Computed values

| compound | space group | system | functional | remark | result | experiment |
|---|---|---|---|---|---|---|
| Cd2InNaS2Se2 | Fmm2, #42 | - | HSE06 | - | calculated min. direct gap 2.188 eV | - |
| orthorhombic CrErO3 | - | - | HSE06 | 4f levels left out | calculated energy band gap 4.44 eV | band gap = 3.28 eV (powder, UV-Vis diffuse reflectance) |
| C2FeO6Rb | R-3, #148 | - | r2SCAN+U | - | magnetization M 0.00 μ_B/atom | - |
| CaO21P6Ta2 | C2/m, #12 | Li incorporated on the Ca sublattice, defect formation energy minimized over growth conditions | r2SCAN with HSE06 band edges | further charges may be stable | midgap formation energy 1.23 eV | - |